Calculated properties

Experimentally, NaGaH4 (Cmcm) has a volume of 13.32 Å³/atom (diffraction). When NaGaH4 in Cmcm is calculated with r²SCAN, the mean atomic volume is 13 Å³/atom. Experimentally, ZnO (P63mc) has a volume of 11.80 Å³/atom (diffraction). We ran HSE06 on ZnO in F-43m and found that its mean atomic volume is 12 Å³/atom. We ran HSE12s on Ca2Ag2Al in Immm and found that its mean atomic volume is 25 Å³/atom. When Si5GeSn4 in I-4m2 (4 GPa) is calculated with r²SCAN+rVV10, the mean atomic volume is 25 Å³/atom.